## Sc4PdPtCu2 in R-3m
DFT (r2SCAN) results
remark: metallic, and in good metals electrons carry most of the heat
bulk over shear modulus: 2.83
longitudinal sound speed: 4.84 km/s
transverse sound speed: 2.37 km/s
mean sound speed: 2.67 km/s
Debye temperature: 307 K
minimum lattice thermal conductivity: 0.80 W/(m K)

## ZrMoSi in Pnma
DFT (r2SCAN) results
bulk modulus: 187 GPa

## RbTbSe2 in R-3m
rVV10 results
lattice constant a: 4.267 Å
lattice constant c: 23.824 Å
observed: a = 4.22, c = 23.631 Å (153 K, diffraction)

## Hf2ZrN2 in R-3m, (0001)-oriented surface, Hf-terminated, with N beneath
DFT (r2SCAN) results
surface energy: 2.59 J/m2

## Ni4Pd2Pt in Cmmm
DFT (r2SCAN) results
plasma frequency: 5.91 eV
rms Fermi velocity: 4.55 ×10⁵ m/s
resistivity times mean free path: 7.94 ×10⁻¹⁶ Ω m²
lowest plasma frequency: 4.78 eV
highest plasma frequency: 6.44 eV
resistivity times mean free path along best axis: 6.42 ×10⁻¹⁶ Ω m²

## GaAlTe2 in P-6m2
r²SCAN+rVV10 results
energy above hull: 14 meV/atom
cohesive energy: 3.37 eV/atom
density: 4.74 g/cm³
formation energy with spin-orbit coupling: -0.417 eV/atom

## Ti5CoSb2 in I4/mcm
r²SCAN + SOC results
magnetic anisotropy constant: -0.58 MJ/m³
magnetic anisotropy energy: -0.50 meV per magnetic atom
spin magnetisation: 0.23 T

## a-Si0.48N0.23H0.29 (ρ = 2.464 g/cm³)
r²SCAN+rVV10 results
remark: a learned potential made the glass
Cahill-Pohl minimum thermal conductivity at 300 K: 1.4 W/(m K)
Cahill-Pohl minimum thermal conductivity at high temperature: 1.8 W/(m K)
longitudinal speed of sound: 7.93 km/s
transverse speed of sound: 4.35 km/s

## RbK2AmV2O8 in P-3m1
DFT (r2SCAN) results
energy above hull: 11 meV/atom
cohesive energy: 5.30 eV/atom
density: 4.37 g/cm³
formation energy with spin-orbit coupling: -2.684 eV/atom

## LiGeBO4 in I-4, (100) surface
DFT (r2SCAN) results
surface ionization energy: 7.70 eV

## Pu5Pt3 in P63/mcm
DFT (r2SCAN) results
permittivity at 633 nm (ε1): -2.2
permittivity at 633 nm (ε2): 26

## Sr2MgNi3Ge4 in P-4m2
DFT (r2SCAN) results
colour CIELAB (L*): 76
colour CIELAB (a*): 3
colour CIELAB (b*): 17
colour CIELAB (C*): 17

## Tl2Ni(H2P2O7)2·2H2O in P-1
r²SCAN+U+rVV10 results
remark: without LO-TO splitting
top optical phonon: 3397 cm-1

## cubic C(100)/Nb2O5(111) interface
r²SCAN+rVV10 with HSE06 band edges results
valence offset (film less substrate): 2.42 eV
conduction offset (film less substrate): 3.62 eV

## Zr6InC in R-3
DFT (r2SCAN) results
energy of formation: -0.35 eV/atom

## ZrTiOs2 in Fm-3m
DFT (r2SCAN) results
volume: 16.1 Å³/atom